DFT results

Compound & Symmetry & Case & expt. & Method & Remark & Result \\
\hline
MgAl2 & I41/amd & - & - & DFT (r2SCAN) & metallic, and in good metals electrons carry most of the heat & electronic thermal conductivity from the Wiedemann–Franz law at 300 K 130 W m⁻¹ K⁻¹; ratio of bulk modulus to shear modulus 2.07; longitudinal sound velocity 6.77 km s⁻¹; S-wave velocity VS 3.67 km s⁻¹; average speed of sound 4.10 km s⁻¹; ΘD 467 K; minimum lattice thermal conductivity κ_min 1.2 W m⁻¹ K⁻¹ \\
orthorhombic Ti2NbPt & Ama2, No. 40 & - & - & DFT (r2SCAN) & - & titanium 3d occupation number per atom 2.9; centroid of the occupied Ti 3d PDOS (EF = 0) -1.52 eV; niobium 4d occupation number per atom 4.4; centroid of the occupied Nb 4d PDOS (EF = 0) -2.00 eV; platinum 5d occupation number per atom 8.8; centroid of the occupied Pt 5d PDOS (EF = 0) -4.25 eV \\
β-copper(II) pyrovanadate & C2/c, No. 15 & - & Cu2V2O7 (Fdd2): Néel temperature = 35 K (from the magnetisation, on a polycrystal) & r2SCAN+U & - & antiferromagnetic-to-paramagnetic transition temperature 22 K; mean-field transition temperature TMF 35 K; Weiss temperature θW -29 K; bandwidth of the spin-wave dispersion 19 meV; largest spin-wave velocity 9.4 km s⁻¹; slowest spin-wave velocity vsw 2.3 km s⁻¹ \\
orthorhombic Ca2PtO4 & Pbam, No. 55 & at 300 kelvin & - & DFT (r2SCAN) & - & phonon frequency below which 50% of the heat is carried for a grain size of 100 nm 122 cm^-1; phonon frequency below which 90% of the heat is carried for a grain size of 100 nm 301 cm^-1 \\
MgGa2SiN4 & Pmn21 & - & - & DD-RSH-CAM with spin-orbit coupling & - & computed minimum direct energy gap less the fundamental gap with the dielectric-dependent range-separated hybrid DD-RSH-CAM 0.09 eV \\
monoclinic Ga3SbSe2Te4 & Pm, No. 6 & - & - & rev-vdW-DF2 & doubtful & extinction coefficient at 589 nm 2.278 \\
orthorhombic LaInN2 & Pnma, No. 62 & - & - & hybrid DFT (HSE06) & - & computed minimum direct energy gap 1.72 eV; computed band-gap energy (incl. SOC) 1.66 eV; ρ_calc 7.63 g cm⁻³; energy above the convex hull of competing phases 55 meV/atom \\
monoclinic TlNbOBr4 & C2, No. 5 & p-type transport & - & r2SCAN + SOC & - & maximum S²σ/τ at 300 K 5.2 ×10¹⁰ W/(m K² s); maximum S²σ/τ at 600 K 16 ×10¹⁰ W/(m K² s); maximum S²σ/τ at 900 K 26 ×10¹⁰ W/(m K² s) \\
tetragonal Ti2FePtSb2 & I-42d, No. 122 & point defect V_Ti, at the chemical potential limit most favorable to the defect & - & r2SCAN with HSE06 band edges & - & energy of formation for net charge 0 with the electron chemical potential at the VBM 1.80 eV; energy of formation for net charge -2 with the electron chemical potential at the VBM 2.67 eV; energy of formation for net charge -3 with the electron chemical potential at the VBM 3.64 eV; energy of formation for net charge -4 with the electron chemical potential at the VBM 4.66 eV \\
hexagonal Y10Sn3Sb3(10-11) & P-62m, No. 189 & half a layer of YSn termination above Y & - & DFT (r2SCAN) & - & surface energy per unit area 1.12 J/m^2 \\
Hf4C3O & Cmmm & - & - & DFT (r2SCAN) & - & shear modulus 179 GPa; tensile modulus 430 GPa \\
cubic Sc3Al & Pm-3m, No. 221 & - & - & DFT (r2SCAN) & - & Bader volume averaged over Sc sites 16.0 Å^3; Bader volume averaged over Al sites 36.8 Å^3 \\
Sr2Ca6Ni & Fm-3m & - & - & DFT (r2SCAN) & - & nickel 3d occupation number per atom 9.2; centroid of the occupied Ni 3d PDOS (EF = 0) -1.65 eV \\
Ba2P2O7 & C2/m & on the lattice of Sr2P2O7 & - & r2SCAN+D3(BJ) & - & min. optical phonon freq. at Γ (imag. as negative) -108.1 cm^-1; one-third of the trace of the high-frequency dielectric tensor 2.873; static refractive index n(0) averaged over directions 1.695 \\
monoclinic caesium trifluoromethoxide (CsCOF3) & P21/c, No. 14 & p-type transport & - & r2SCAN + SOC & The holes are so heavy that they may hop rather than move in bands, which the calculation assumes & absolute Seebeck coefficient S(T = 600 K) at doping level N = 1e+18 cm⁻³ 883 μV/K; absolute Seebeck coefficient S(T = 600 K) at doping level N = 1e+19 cm⁻³ 685 μV/K; absolute Seebeck coefficient S(T = 600 K) at doping level N = 1e+20 cm⁻³ 486 μV/K; absolute Seebeck coefficient S(T = 600 K) at doping level N = 1e+21 cm⁻³ 288 μV/K \\
GeSb4Se7 & P-3m1 & - & - & r2SCAN+rVV10 & - & ρ_calc 5.85 g cm⁻³; energy above the convex hull of competing phases 25 meV/atom; atomisation energy per atom 3.10 eV atom⁻¹ \\
Rh2UO6 & P42/mnm & - & - & DFT (r2SCAN) & - & E above hull 0.0 meV/atom; atomisation energy per atom 5.70 eV atom⁻¹; ρ_calc 8.43 g cm⁻³; formation energy with SOC -2.019 eV atom⁻¹ \\
monoclinic Ba5Pd2 & C2/c, No. 15 & - & - & DFT (r2SCAN) & elastically unstable & C46 0.4 GPa \\
triclinic C20H28N2O10 & P-1, No. 2 & - & - & r2SCAN+rVV10 & - & conduction-band effective mass at 15° from the a axis 4.3 m₀; electron effective mass along a direction 7° from [110] 7.5 m₀ \\
MgCrO4 & C2/m & - & - & DFT (r2SCAN) & - & frequency of the highest polar LO mode 1087 cm^-1 \\
rhombohedral Ag7Mg3Co7Pt3Au6O26 & R3, No. 146 & - & - & r2SCAN+U & - & ρ_calc 9.32 g cm⁻³; energy above the convex hull of competing phases -3 meV/atom \\
tetragonal La3MgSn12 & P4/mmm, No. 123 & - & - & DFT (r2SCAN) & - & bulk modulus B 57 GPa \\
orthorhombic barium ditelluride (BaTe2) & Pnma, No. 62 & - & - & HSE06 + SOC & - & Seebeck coefficient at zero doping and T = 600 K -173 μV/K; Seebeck coefficient at zero doping and T = 900 K -140 μV/K \\
monoclinic TiMoAs4 & Cm, No. 8 & - & - & DFT (r2SCAN) & - & ε2 at 0.5 eV excluding the intraband (Drude) term 25; ε2 at 0.75 eV excluding the intraband (Drude) term 17; ε2 at 1 eV excluding the intraband (Drude) term 15; ε2 at 1.25 eV excluding the intraband (Drude) term 17; ε2 at 1.5 eV excluding the intraband (Drude) term 21; ε2 at 2 eV excluding the intraband (Drude) term 24 \\
tetragonal Ti12PtAl3 & P4/mmm, No. 123 & - & - & DFT (r2SCAN) & - & dNN(Ti–Al) 2.83 Å; dNN(Ti–Pt) 2.83 Å; nearest-neighbour Ti–Ti distance 2.83 Å \\
orthorhombic La8YRu27Si17C & Amm2, No. 38 & nonmagnetic calculation & - & DFT (r2SCAN) & - & cell volume per atom 16.4 Å3/atom \\
Lu2Te3 & Fddd & (001) surface, 18.9 Å film & - & r2SCAN+rVV10 & - & surface EA 4.10 eV \\
tetragonal ScMnAsO & P4/nmm, No. 129 & -0.5% (001) biaxial strain & - & DFT (PBEsol) & - & min. optical phonon freq. at Γ (imag. as negative) 81.15 cm^-1 \\
Hf0.84Zr0.16Ox glass & - & - & - & r2SCAN+rVV10 & a learned potential made the glass & optical dielectric constant 4.46; static dielectric constant ε0 22.0 \\
tetragonal ZnRuTeO6 & P42nm, No. 102 & at 300 kelvin & - & DFT (r2SCAN) & - & median mean free path of heat-carrying phonons 68 nm; median group speed of heat-conducting phonon modes 3.7 km s⁻¹; median relaxation time of heat-carrying phonons 16 ps \\
monoclinic CrV3O8 & Cm, No. 8 & - & - & r2SCAN+U & - & ratio of bulk modulus to shear modulus 2.33; longitudinal sound velocity 8.18 km s⁻¹; S-wave velocity VS 4.28 km s⁻¹; average speed of sound 4.79 km s⁻¹; ΘD 634 K; minimum lattice thermal conductivity κ_min 1.8 W m⁻¹ K⁻¹ \\
tetragonal Li3Ba4ZrSi4 & P-42m, No. 111 & - & - & r2SCAN+rVV10 & - & total magnetic moment per atom 0.00 Bohr magnetons per atom \\